Computed values

| compound | space group | system | method | remark | result | experimental value |
|---|---|---|---|---|---|---|
| AlGa2In2As5 | I-4m2 | (001) plane strained biaxially by +0.8% | DFT-PBEsol | - | cell volume per atom 25.0 Å³/atom | - |
| HfSc2Ge3(001) slab | Cmcm | - | DFT-r2SCAN | - | γ_surf 1.18 J m-2 | - |
| Ag2PdAuBr6 | P1 | - | r2SCAN+rVV10 shifted to the HSE06 gap | - | n(589 nm) at 46° from the a axis 2.62; principal refractive index at 589 nm (35° from b) 2.71; refractive index at 589 nm at 49° to the c axis 3.73 | - |
| CrBF5 | C2/c | - | r2SCAN+U | - | single-crystal elastic constant C44 1.3 GPa; single-crystal elastic constant C55 22.0 GPa; single-crystal elastic constant C66 4.4 GPa; single-crystal elastic constant C15 2.1 GPa; single-crystal elastic constant C25 7.2 GPa; single-crystal elastic constant C35 -21.0 GPa | - |
| SnZnLa2O6 | R-3 | - | DFT-r2SCAN | - | unsigned quadrupole coupling constant (QCC) of O 3.22 MHz; highest NQR transition frequency for O 0.946 MHz | - |
| HfZr4Au | P4/mmm | - | DFT-PBEsol | - | cell volume per atom 21.1 Å³/atom | - |
| CaMn2F6 | Ccce | - | r2SCAN+U | - | D_calc 3.91 g cm⁻³; energy above the convex hull of competing phases 20 meV/atom | - |
| ilmenite-type TiZnO3 | - | - | a hybrid's calculation of manganese's light (HSE06 ΔSCF on r2SCAN+U's structure, scaled to measurement) | - | photon energy of Mn(II) emission 1.75 eV | - |
| LaSe2 | P21/c | H at an interstitial site (H_i) | DFT-HSE06 | - | (+1/0) CTL above the VBM 0.68 eV; (+1/0) CTL below the CBM 0.00 eV | - |
| Ag2VF8 | C2/m | - | r2SCAN+rVV10 | - | shortest V–F bond length 1.77 Å; shortest Ag–F bond length 2.20 Å | - |
| Ba2MgAl7 | P-4m2 | - | DFT-r2SCAN | - | bare intraband plasma frequency ħω_p 3.31 eV; minimum unscreened ħω_p over polarizations 1.46 eV; lowest plasmon energy 11.69 eV; fraction of incident sunlight absorbed by an opaque specimen 41 %; luminous transmittance of a 10 nm thick film 15 %; bandwidth of hyperbolic dispersion 0.00 eV | - |
| InPt2La6 | C2/m | - | DFT-r2SCAN | - | bare intraband plasma frequency ħω_p 2.59 eV; minimum unscreened ħω_p over polarizations 2.41 eV; lowest plasmon energy 11.20 eV; −ε_1/ε_2 at 633 nm 0.24; fraction of incident sunlight absorbed by an opaque specimen 38 %; luminous transmittance of a 10 nm thick film 23 % | - |
| ScYO3 | P21/m | - | RS-DDH | - | computed bandgap 6.38 eV | ScYO3 (amorphous): band gap = 6.0 eV (film) |
| orthorhombic NiSi | Pnma | shear strain of +4.5% between the [001] and [010] directions | DFT-r2SCAN | - | mean NN distance 2.264 Å; shortest Ni nearest-neighbour distance 2.264 Å; longest Ni bond length in the first coordination shell 2.770 Å | - |
| Hf3Ba4O10 | I4/mmm | Ba-site K (K_Ba), Wyckoff 4e, x = 0, y = 0, z = 0.3 | r2SCAN with HSE06 band edges | - | (0/−1) CTL above the VBM 0.70 eV; (0/−1) CTL below the CBM 4.49 eV | - |
| SrMg2In2 | P4/nmm | - | DFT-r2SCAN | - | mean Sr Bader volume 22.8 Å³; mean Mg Bader volume 10.2 Å³; mean In Bader volume 48.6 Å³ | - |
| RbKAg2Te2 | P-3m1 | - | DFT-PBEsol | - | softest optical mode frequency at q = 0 (negative if unstable) 36.02 cm^-1 | - |
| Li4Ge3SiO10 | P1 | - | r2SCAN+SOC | - | spin-orbit-induced spin splitting in the valence band 0.00 meV; spin-splitting energy ΔE (CB) 0.00 meV | - |
| Bi3Ca5F | I4/mcm | Bi interstitial (Bi_i), defect formation energy minimized over growth conditions | r2SCAN+rVV10 with HSE06 band edges | further charges may be stable | formation energy with the Fermi level at midgap 1.74 eV | - |
| Ca3Mg2Cu2As4 | P-3m1 | - | PET-OMat-S (machine-learned potential) | - | formation enthalpy -0.86 eV per atom | - |
| In5Au2Ti4 | P2/m | - | DFT-r2SCAN | - | formation enthalpy -0.29 eV per atom | - |
| TaNiAgAl | F-43m | - | SCAN | doubtful: it includes the strain energy of another functional's geometry | formation enthalpy -0.04 eV per atom | - |
| TaFeLaCaO6 | Pc | - | r2SCAN+U | - | single-crystal elastic constant C11 239 GPa; single-crystal elastic constant C12 113 GPa; single-crystal elastic constant C13 119 GPa; single-crystal elastic constant C22 205 GPa; single-crystal elastic constant C23 129 GPa; single-crystal elastic constant C33 253 GPa | - |
| DyNbO4 | I41/a | - | the Bethe-Salpeter equation for an X-ray absorption spectrum (on r2SCAN's bands) | - | X-ray absorption cross section at the first maximum of the oxygen K edge from the Bethe–Salpeter equation 1.59 Mb | - |
| Bi5Sb3 | Cm | - | r2SCAN+rVV10 | - | Bi 6s partial density of states at the Fermi level per eV per Bi atom 0.006; Bi 6p partial density of states at the Fermi level per eV per Bi atom 0.025; Sb 5s partial density of states at the Fermi level per eV per Sb atom 0.004; Sb 5p partial density of states at the Fermi level per eV per Sb atom 0.042 | - |
| SrBa | Cmmm | - | DFT (LDA) | - | softest optical mode frequency at q = 0 (negative if unstable) 30.32 cm^-1 | - |
| VTlF3 | P63/mmc | - | DFT-r2SCAN | - | magnetic moment per atom 0.00 Bohr magnetons per atom | - |
| Ni6ZnB2 | Immm | - | DFT-r2SCAN | - | mean Ni Bader volume 10.3 Å³; mean Zn Bader volume 10.1 Å³; mean B Bader volume 6.9 Å³ | - |
| In3Rh2Mg2 | C2/m | - | DFT-r2SCAN | - | ε_2^inter(3 eV) 12; ε_2^inter(5 eV) 6.4 | - |
| IrRh3La2Sb4 | P-4m2 | - | DFT-r2SCAN | - | bare plasma frequency ω_pl 3.59 eV; Fermi velocity v_F (rms) 4.33 ×10⁵ m/s; bulk resistivity × electron mean free path 17.8 ×10⁻¹⁶ Ω m²; ħω_p,min 2.73 eV; maximum plasma energy ħω_p 3.95 eV; best-axis ρλ 15.1 ×10⁻¹⁶ Ω m² | - |
| In2MgCu2S5 | Cm | - | Boltzmann equation in r2SCAN | - | relative coherence contribution to the lattice thermal conductivity at room temperature (BTE, r2SCAN) 2.64 %; ratio of maximum to minimum directional lattice thermal conductivity at room temperature from the Boltzmann transport equation with the r2SCAN functional 1.22; lowest directional κ_L at room temperature (r2SCAN, phonon BTE) 5.11 W/m·K; r2SCAN Boltzmann-equation mean phonon linewidth relative to frequency at room temperature 2.91 %; average κ_L at room temperature (BTE, r2SCAN) 5.53 W/m·K | - |
| cubic V2ZrO7 | Pa-3 | - | r2SCAN+U | - | K_0 76 GPa | bulk modulus = 17 GPa (high-pressure synchrotron X-ray powder diffraction) |